[r2SCAN with HSE06 band edges] CoSi2 on CdS(10-10) (remark: this method failed a lab check: a barrier's change between two contacts on one III–V crystal; this method failed a lab check: a barrier's change between two nitrides or other such compounds on Si or Ge): n-type barrier height = 0.254 eV, p-type barrier height = 1.91 eV
[r2SCAN meta-GGA] BaMg2S3 (space group Immm): computed Eg^dir = 2.755 eV
[r2SCAN meta-GGA] Ta2NiB2 (space group Immm): compression modulus = 289 GPa
[r2SCAN meta-GGA] CaAl2S4 (space group Pnma), calculated at 600 K: lattice contribution to the thermal conductivity parallel to a = 1.7 W/mK, phonon thermal conductivity along b = 2.1 W/mK, κL,c = 2.4 W/mK
[r2SCAN+rVV10 with HSE06 band edges] I4/mcm Mo5Si3(110) on Pbcn MgNb2O6(010) (remark: this method failed a lab check: a barrier's change between two metals on one substrate): n-type barrier height = 0.92 eV, p-type barrier height = 4.26 eV
[r2SCAN meta-GGA] Gd2Rh2Cd (space group Immm): ε1 at 633 nm = 2.0, absorptive part ε2 of the complex permittivity for 633 nm light = 16
[r2SCAN+D3(BJ)] Ca2GaAl (space group R3m): c13 = 13.73 GPa, c33 = 32.67 GPa, c44 = 12.08 GPa, ν (Hill average) = 0.221
[r2SCAN+rVV10] Si19.3B12.6Mg5.2O62.8 glass (remark: a learned potential made the glass): longitudinal sound velocity vl = 5.42 km s⁻¹, vT = 3.09 km s⁻¹
[r2SCAN+rVV10] ordered Cd0.5Zn0.5Te (space group Cm) (remark: without LO-TO splitting): highest phonon wavenumber at q = 0 (without LO–TO splitting) = 178 cm^-1
[r2SCAN+SOC] Na5NiO2S (space group P4/mmm): magneto-crystalline anisotropy energy density K_MCA = 0.19 MJ/m³, MAE = 0.20 meV per magnetic atom
[r2SCAN meta-GGA] CeAuGeH (space group P4/nmm): minimum cerium–hydrogen bond distance d_min = 2.44 Å, minimum gold–germanium bond distance d_min = 2.67 Å
[HSE06+SOC] AgInS2 (space group Pna21): intrinsic a-axis conductivity normalised by the relaxation time τ at 900 K = 0.00028 ×10¹⁸ per Ω m s, σb/τ (undoped, 900 K) = 0.00026 ×10¹⁸ per Ω m s, relaxation-time-normalized electrical conductivity of the undoped crystal parallel to the c axis at 900 K = 0.00030 ×10¹⁸ per Ω m s
[r2SCAN meta-GGA] RbSb(PO4)2 (space group P-3): electron occupation of the 4p subshell per rubidium atom = 6.0, normalized first moment of the occupied Rb 4p projected density of states about the VBM = -7.56 eV, electron occupation of the 5s subshell per antimony atom = 0.7, normalized first moment of the occupied Sb 5s projected density of states about the VBM = -10.12 eV, electron occupation of the 5p subshell per antimony atom = 1.1, normalized first moment of the occupied Sb 5p projected density of states about the VBM = -6.89 eV
[r2SCAN meta-GGA] CrPd5As (space group P4/mmm), (001) face, terminated by 2 Pd, with CrPd beneath: work function φ = 4.88 eV
[r2SCAN meta-GGA] PtSbAs (space group P213): K/G = 1.61, P-wave velocity VP = 4.78 km s⁻¹, shear wave velocity = 2.78 km s⁻¹, average acoustic velocity = 3.09 km s⁻¹, Debye temp. = 336 K, minimum lattice thermal conductivity κ_min = 0.77 W/mK
[r2SCAN meta-GGA] MnCo3Pd (space group Imm2), -2.4% biaxial strain in the (010) plane: magnetic moment per atom = 1.79 Bohr magnetons per atom
[r2SCAN+U] Cs3Tl2NpCl9 (space group P-3m1): mean atomic volume = 39.6 A^3/atom
[r2SCAN meta-GGA] Mg6NiIn3 (space group Pnnm): electron occupation of the 3d subshell per nickel atom = 9.2, normalized first moment of the occupied Ni 3d projected density of states about EF = -1.48 eV, electron occupation of the 5s subshell per indium atom = 1.5, normalized first moment of the occupied In 5s projected density of states about EF = -5.51 eV, electron occupation of the 5p subshell per indium atom = 3.1, normalized first moment of the occupied In 5p projected density of states about EF = -2.74 eV
[r2SCAN+U+rVV10] RbPbMn2I8 (space group P-3): mean atomic volume = 41.7 A^3/atom
[r2SCAN meta-GGA] ZnGa2SiN4 (space group Pmn21): mean atomic volume = 10.8 A^3/atom
[HSE06 hybrid DFT] C24H24CuN6O14S2 (space group P-1): magnitude of the largest Cu magnetic moment within atomic spheres = 0.72 Bohr magnetons
[r2SCAN meta-GGA] LaRh3SiB (space group Cmcm): CIELAB lightness L* = 75, CIE a* = 2, b* (CIELAB color) = 0.00, CIELAB chroma C* = 2
[PET-OMAD-S+D3(BJ) (machine-learned potential)] C18H10Cl2O2S2 (space group P-1), -0.75% uniaxial strain parallel to [100]: mean atomic volume = 10.5 A^3/atom [lab value: unstrained C18H10Cl2O2S2 (P-1): volume = 11.20 Å³/atom (130 K, diffraction)]
[HSE06@PBE] InGa5P6 (space group Pmm2), [100], [010] shear strain component = +1.5%: computed Eg^dir = 2.189 eV
[r2SCAN+SOC] Hg2CdTeSe2 (space group Cmc21), electrons (remark: The undoped crystal's own electrons and holes change the coefficient by 10 μV/K or more up to 10¹⁸ per cm³ at 300 K, up to 10¹⁸ at 600 K and up to 10¹⁹ at 900 K, and the second set's often at heavier doping and lower temperature too. Those values hang on the gap, and on giving electrons and holes the same relaxation time. r2SCAN usually makes a gap too narrow. HSE06 gives these bands a gap of 0.29 eV): thermopower S with 1e+18 carriers/cm³ at room temperature = -85 μV/K, thermopower S with 1e+19 carriers/cm³ at room temperature = -40 μV/K
[r2SCAN meta-GGA] Mg3Pd2Au2 (space group C2/m): ε1 at 633 nm = -11, absorptive part ε2 of the complex permittivity for 633 nm light = 10
[r2SCAN+rVV10] C6H8CoO4 (space group C2/c), neutral O vacancy, site 8f at 0.1 0.07 0.97, O-rich: ΔEf = 4.87 eV
[r2SCAN+rVV10] Sb2S (space group P-3m1): R(450 nm) = 57 %, R(550 nm) = 55 %, R(633 nm) = 53 %, R(650 nm) = 52 %
[DFT (PBEsol)] scheelite-type ScVO4, -0.8% uniaxial strain parallel to [110]: strain energy = 0.067 meV/atom, applied uniaxial stress (σ > 0 for tension) = -0.237 GPa
[DFT (PBEsol)] TiNi3Au2 (space group Cmmm) (remark: without LO-TO splitting): highest phonon wavenumber at q = 0 (without LO–TO splitting) = 271 cm^-1
[mBEEF] Sc5Co4Si (space group P4/mmm): magnetic moment per atom = 0.18 Bohr magnetons per atom
[r2SCAN+SOC] Sr3WO6 (space group P21/c), negative charge carriers (e⁻): thermopower S with 1e+18 carriers/cm³ at room temperature = -533 μV/K, thermopower S with 1e+19 carriers/cm³ at room temperature = -338 μV/K, thermopower S with 1e+20 carriers/cm³ at room temperature = -171 μV/K, thermopower S with 1e+21 carriers/cm³ at room temperature = -77 μV/K